First-principles data

Calculations on ordered inverse spinel dizinc titanate with HSE06 yield a static dielectric constant ε0 of 21.4. As measured, Zn2TiO4 (alloy, Fd-3m) has a static permittivity of 20 (dielectric resonator).

With r2SCAN+rVV10, we obtain for C4H6CdO6 (space group P-1) an E_hull of 127 meV per atom, a cohesive energy of 4.62 eV/atom and a mass density of 2.66 g/cc.

Calculations on Ba5Y8Mn4O21 (space group I4/m) with HSE06 yield a high-frequency dielectric constant of 4.04, an index of refraction (n) of 2.01, an optical birefringence of 0.019, an electronic zero-frequency reflectivity R(0) of 0.113 and an electronic polarizability of 66.5 Å³ per formula unit.

With r2SCAN, we obtain for Mg2Cd2TeSe3 (space group Cm) an E_form of -1.03 eV/atom.

With HSE06, we obtain for ZrNbAlC (space group P-3m1) a calculated band gap of 0.00 eV.

With r2SCAN+rVV10 shifted to the HSE06 gap, we obtain for InCmBr6 (space group C2) an energy at which direct absorption first reaches 1 per micrometre of 3.73 eV, a calculated blueshift of the absorption onset from the bandgap of 0.17 eV, an energy at which direct absorption first reaches 10 per micrometre of 4.14 eV, a direct absorption coefficient at 589 nm of 0.00 per μm and an ideal solar cell efficiency η (thickness L = 0.5 μm, direct absorption) of 0.6 %.

Calculations on Mg2Pd4InSn (space group R-3m) with r2SCAN yield an optical reflectivity R at 450 nm of 24 %, an optical reflectivity R at 550 nm of 50 %, an optical reflectivity R at 633 nm of 78 % and an optical reflectivity R at 650 nm of 82 %.

With LDA, we obtain for a neutral Si vacancy (next to 1 Ge, 3 Hf, 4 Si and 2 Ti) in Hf2Ti2GeSi7 (space group C2) (24-atom cell) a DOS near EF (about ±0.4 eV) of 0.480 states/eV per atom.

With r2SCAN, we obtain for Ba3Zn3(TeO6)(PO4)2 (space group P321) a maximum longitudinal piezoelectric stress coefficient of 0.45 C m⁻², a piezoelectric coefficient d33 maximized over crystal orientation of 7.4 pC/N, a maximum piezoelectric strain constant in shear of 14.9 pC/N, a hydrostatic piezoelectric strain coefficient (magnitude) of 0.0 pC/N, a largest longitudinal open-circuit electric field per unit uniaxial stress of 72.1 mV m/N and a largest squared thickness coupling factor of 1.8 %.

With r2SCAN+U, we obtain for FeSc(AsO4)2 (space group I-4m2) a m* of holes parallel to the (001) plane of 2.3 m_0 and a hole effective mass along the c axis of 5.5 m_0.

Calculations on ScMg4Pt15 (space group P4/mmm) with r2SCAN yield an E_form of -0.72 eV/atom.

With QSGW with the vertex, we obtain for Sc4Al4O11 (space group P1) a QP energy gap at the vertex-corrected QSGW level of 3.59 eV and a minimum vertical gap Eg,dir at the vertex-corrected QSGW level of 3.71 eV.